{"formula": "tetragonal HfV2O4", "sg": "I41/amd, tetragonal", "xc": "PBEsol", "lowest zone-centre optic mode frequency (negative when imaginary) [cm^-1]": -119.9}
{"formula": "δ′-dititanium nitride", "case": "(100)-plane biaxial strain: -2%", "xc": "PBEsol", "lowest zone-centre optic mode frequency (negative when imaginary) [cm^-1]": 225.4}
{"formula": "trigonal RhNiCu", "sg": "P3m1, trigonal", "xc": "PBEsol", "lowest zone-centre optic mode frequency (negative when imaginary) [cm^-1]": 111.5}
{"formula": "orthorhombic Ta5Pt", "sg": "Cmmm, orthorhombic", "xc": "PBEsol", "lowest zone-centre optic mode frequency (negative when imaginary) [cm^-1]": 86.30}
{"formula": "tetragonal zinc tin phosphide", "sg": "P-4m2, tetragonal", "case": "(001)-plane biaxial strain: -0.8%", "xc": "PBEsol", "lowest zone-centre optic mode frequency (negative when imaginary) [cm^-1]": 78.17, "κl,avg (300 K) [W/mK]": 48.16, "lattice contribution to the thermal conductivity normal to the c axis at 300 K [W/mK]": 49.43, "κph ∥ c at 300 K [W/mK]": 45.60, "isotopically pure lattice thermal conductivity κ_pure at 300 K, averaged over x, y and z [W/mK]": 57.59, "experiment": "unstrained ZnSnP2 (I-42d): thermal conductivity 4.2 W/(m K) (polycrystal, 300 K, flash thermal diffusivity)"}
{"formula": "tetragonal Cd2PtAg", "sg": "P4/mmm, tetragonal", "xc": "PET-MAD-S 1.6 (machine-learned potential)", "lowest zone-centre optic mode frequency (negative when imaginary) [cm^-1]": 65.49}
{"formula": "TiTaWAl", "sg": "P4mm", "xc": "PBEsol", "lowest zone-centre optic mode frequency (negative when imaginary) [cm^-1]": 131.2, "e-ph resistivity at 300 K (I ∥ ab) [uOhm cm]": 41.81, "e-ph resistivity at 300 K (I ∥ c) [uOhm cm]": 53.25, "electron-phonon mass enhancement parameter λ": 0.451, "electron MFP at 300 K [nm]": 4.761}
{"formula": "MgPb2Sn2S5", "sg": "R3m", "xc": "PBEsol", "lowest zone-centre optic mode frequency (negative when imaginary) [cm^-1]": 36.57}
{"formula": "tetragonal Pd4GeSi", "sg": "P4/mmm, tetragonal", "xc": "r2SCAN", "lowest zone-centre optic mode frequency (negative when imaginary) [cm^-1]": 97.68}
{"formula": "NaKInGaF6", "sg": "F-43m", "case": "+1.5% shear strain between [001] and [110]", "xc": "r2SCAN", "lowest zone-centre optic mode frequency (negative when imaginary) [cm^-1]": 39.31}
{"formula": "trigonal Ag2In3", "sg": "P-3m1, trigonal", "xc": "MACE-MPA-0 (machine-learned potential)", "lowest zone-centre optic mode frequency (negative when imaginary) [cm^-1]": 47.70}
{"formula": "ZrAl2", "sg": "P6/mmm", "case": "-4.5% uniaxial strain along [1-100]", "xc": "HSE06", "lowest zone-centre optic mode frequency (negative when imaginary) [cm^-1]": 134.7}
{"formula": "trigonal Ga6PSb5", "sg": "P3m1, trigonal", "xc": "PET-MAD-S 1.6 (machine-learned potential)", "remark": "metallic, and in good metals electrons carry most of the heat; the lattice part leaves out scattering by electrons, so may be too high", "lowest zone-centre optic mode frequency (negative when imaginary) [cm^-1]": 31.30, "κl,avg (300 K) [W/mK]": 17.82, "lattice contribution to the thermal conductivity normal to the c axis at 300 K [W/mK]": 19.95, "κph ∥ c at 300 K [W/mK]": 13.57, "isotopically pure lattice thermal conductivity κ_pure at 300 K, averaged over x, y and z [W/mK]": 18.14}
{"formula": "CsAcSe2", "sg": "P63/mmc", "xc": "PBEsol", "lowest zone-centre optic mode frequency (negative when imaginary) [cm^-1]": 26.31, "mean electronic dielectric constant ε∞": 5.105, "isotropically averaged refractive index n(λ → ∞)": 2.259, "refractive index difference ne − no": -0.177}
{"formula": "rhombohedral Sc4SeS2", "sg": "R-3m, rhombohedral", "xc": "rVV10", "lowest zone-centre optic mode frequency (negative when imaginary) [cm^-1]": 85.93}
{"formula": "monoclinic tricalcium tungstate", "sg": "C2/m, monoclinic", "case": "under uniaxial strain of +3% in the [100] direction, other dimensions fixed", "xc": "r2SCAN", "lowest zone-centre optic mode frequency (negative when imaginary) [cm^-1]": 20.35, "mean electronic dielectric constant ε∞": 4.002, "isotropically averaged refractive index n(λ → ∞)": 2.000}
{"formula": "trigonal Ga4NAs2P", "sg": "P3m1, trigonal", "xc": "PET-MAD-S 1.6 (machine-learned potential)", "lowest zone-centre optic mode frequency (negative when imaginary) [cm^-1]": 56.42}
{"formula": "rhombohedral Ba3Lu4O9", "sg": "R3, rhombohedral", "case": "(10-10)-plane biaxial strain: -1.2%", "xc": "PBEsol", "lowest zone-centre optic mode frequency (negative when imaginary) [cm^-1]": 35.34, "mean electronic dielectric constant ε∞": 4.429, "isotropically averaged refractive index n(λ → ∞)": 2.105}
{"formula": "arsenopyrite-type FeAsTe", "case": "-3% [010] uniaxial strain", "xc": "HSE06", "lowest zone-centre optic mode frequency (negative when imaginary) [cm^-1]": 109.2}
{"formula": "trigonal Ca2Au2PSb", "sg": "P3m1, trigonal", "case": "at p = 4 GPa", "xc": "MACE-MPA-0 (machine-learned potential)", "lowest zone-centre optic mode frequency (negative when imaginary) [cm^-1]": 43.13}
{"formula": "tetragonal La3O4Br", "sg": "P4/mmm, tetragonal", "xc": "PET-MAD-S 1.6 (machine-learned potential)", "lowest zone-centre optic mode frequency (negative when imaginary) [cm^-1]": 37.94}
{"formula": "orthorhombic Y2AlN3", "sg": "Immm, orthorhombic", "case": "(010)-plane biaxial strain: +2.4%", "xc": "PBEsol", "lowest zone-centre optic mode frequency (negative when imaginary) [cm^-1]": -258.8}
{"formula": "orthorhombic La2Pt3Zn3", "sg": "Amm2, orthorhombic", "xc": "MACE-MPA-0 (machine-learned potential)", "lowest zone-centre optic mode frequency (negative when imaginary) [cm^-1]": 44.47}
{"formula": "orthorhombic Rb2Ag2TiSe4", "sg": "C222, orthorhombic", "xc": "MACE-MPA-0 (machine-learned potential)", "lowest zone-centre optic mode frequency (negative when imaginary) [cm^-1]": 22.83}